r2SCAN+U shifted to the HSE06 gap predicts that rhombohedral bismuth ferrite has a refractive index at 589 nm (across c) of 2.64 and a refractive index at 589 nm (along c) of 2.53. Measurements on BiFeO3 (R3c) find a refractive index of 3.22 (at 600 nm, 298 K, polycrystalline film, graded-index model, spectroscopic ellipsometry). Measurements on BiFeO3 (rhombohedral 3m perovskite, R3c) find a refractive index of 2.836 (film, 47 nm, at 800 nm, in the basal plane, spectroscopic ellipsometry).
r2SCAN gives orthorhombic copper(III) oxide [Fdd2] (600 K) a lattice thermal conductivity (a) of 16 W/(m K), a lattice thermal conductivity (b) of 13 W/(m K) and a lattice thermal conductivity (c) of 6.9 W/(m K).